DFT results

We ran optB88-vdW on In1 Na1 S2 in R3̄m, #166 and found that its volume is 21.6 Å³/atom. When it is measured, the volume is 20.76 Å³/atom (diffraction).

When fluorite-type strontium fluoride (+1.5% biaxial strain in the (110) plane) is calculated with GGA-PBEsol, the electron effective mass is 0.51 m_e.

When Au1 Se2 Tl1 in I4̄m2, #119 is calculated with GGA-PBEsol, the calculated band gap is 0.00 eV.

When beta-lithium orthovanadate is calculated with r2SCAN+rVV10, the formation energy is -2.58 eV/atom.

We ran GGA-PBEsol on magnesite (magnesium carbonate) (-1% biaxial strain in the (0001) plane) and found that its volume is 9.2 Å³/atom. In experiments on unstrained MgCO3 (R-3c), the volume is 9.32 Å³/atom (diffraction).

When Ba2 Fe1 O6 Ru1 in Fm3̄m, #225 is calculated with r2SCAN+U, the formation energy is -2.26 eV/atom.

We ran r2SCAN, of the electrons alone, at long wavelengths on Ag2 Ba1 O4 in I4₁/a, #88 and found that its refractive index is 2.650 and its birefringence is 0.573.

We ran LDA (VWN) on Co2 Fe1 Mg1 in Fm3̄m, #225 and found that its magnetic moment is 1.19 μB/atom.

We ran r²SCAN on PtCu in Pm-3m and found that its volume is 13.4 Å³/atom.

We ran HSE06 on MgIn₂Se₄ (magnesium indium selenide) in P1̄, #2 and found that its calculated least direct gap is 2.02 eV.

When BAs doped to 10^20.35 cm⁻³ with beryllium, grown at 900 °C in 10^−1 bar of hydrogen with the anion chemical potential a fraction 0.5 of the way from the anion-poor to the anion-rich limit, and subsequently annealed at 700 °C is calculated with VASP (PBEsol with hybrid band edges), the log10 of the holes per cm³ is 20.35, the log10 of the solubility per cm³ is 19.22 and the supersaturation is 0.579 eV.

When CoZrF₆ (cobalt hexafluorozirconate) in Amm2, #38 is calculated with r2SCAN+U, the formation energy is -3.31 eV/atom.

When Cu4 Th1 Y2 in Imm2, #44 is calculated with r²SCAN, the calculated band gap is 0.00 eV.

We ran GGA-PBEsol on As3 Ga1 In2 in P3m1, #156 (P3m1 order with 33% unlike pairs) (remark: doubtful: it includes the strain energy of another functional's geometry) and found that its formation energy is -0.19 eV/atom.

When LaO (lanthanum monoxide) in P3̄m1, #164 is calculated with GGA-PBE, the volume is 23.9 Å³/atom.

When B4 Mg1 Sc1 in Pmmm, #47 is calculated with r²SCAN, the density of states within about 0.4 eV of the Fermi level is 0.183 states/eV per atom.

When Mo2 Pt1 Ti1 in P4₂/mmc, #131 is calculated with GGA-PBEsol (remark: without LO-TO splitting), the highest zone-center phonon is 346 cm-1.

We ran mBJ on ordered PbHgSe₀.₅S₀.₅Te in Pmm2, #25 and found that its hole mass (harmonic mean over directions) is 0.719 m_e.

When Al1 I1 Rb2 S2 in Cmmm, #65 is calculated with HSEsol, the magnetic moment is 0.00 μB/atom.

We ran GGA-PBEsol on CaP (calcium monophosphide) in Fm3̄m, #225 (wavelength: 800, thickness: 10) and found that its least plasma energy over polarisations is 4.39 eV, its width of the clear window above the lowest plasmon is 0.00 eV, its reflectance at 800 nm is 67 %, its plasmonic quality −ε1/ε2 at 800 nm is 0.93, its lightness L* is 76 and its redness a* is 23.

We ran GGA-PBEsol on a sheet of MoSe₂ (molybdenum diselenide) (on the lattice of MoS2) and found that its lowest optical phonon at the zone centre (negative if imaginary) is 169.9 cm⁻¹.

We ran bond-order (force field) on zinc-blende CdTe in F-43m (+1.5% biaxial strain in the (001) plane) and found that its energy relative to the unstrained cell is 2.249 meV/atom and its mean in-plane stress, positive in tension is 0.699 GPa.

We ran MACE-MPA-0 (machine-learned potential) on Co1 Cu2 Ti1 in P4mm, #99 and found that its bulk modulus is 158 GPa.

We ran r²SCAN on cristobalite-like boron phosphate and found that its density is 2.79 g/cm³, its energy above competing phases is -180 meV/atom and its cohesive energy is 5.94 eV/atom. When it is measured, the density is 2.76 g/cm³ (high-cristobalite type, flotation).

We ran r2SCAN+rVV10, averaged at 300 K on hexagonal ZIS in P3m1, #156 and found that its mean hole mass is 0.83 mₑ.

We ran r²SCAN on Cd(HCO₂)(OH) in Pmn2₁, #31 and found that its electronic permittivity is 2.93, its lowest optical vibration at Γ is 63 cm⁻¹ and its highest vibration at Γ, with the longitudinal shift is 3568 cm⁻¹.

When Ba1 Pd1 Si1 in P2₁3, #198 is calculated with r²SCAN, the volume is 25.1 Å³/atom.

When the (11-20) surface of PbSiC2 in R3m (3.4 Å film) is calculated with GGA-PBE, the surface energy is 0.96 J/m2.

We ran PBE+D3(BJ) on a sheet of Cd1 Ge2 Sn1 Te2 in R3m, #160 (2 layers) and found that its cleavage energy is 0.66 J/m2.

When In1 Ru2 W1 in Fm3̄m, #225 is calculated with GGA-PBEsol (remark: without LO-TO splitting), the highest zone-center phonon is 209 cm-1.

When PbSnO3 in R3c is calculated with r²SCAN, the calculated least direct gap is 2.68 eV. When PbSnO3 (Fd-3m) is measured, the band gap is 2.8 eV (powder, UV-vis diffuse reflectance).

When Br6 K2 Ni1 in P6₃mc, #186 is calculated with HSE06, the calculated band gap is 1.15 eV.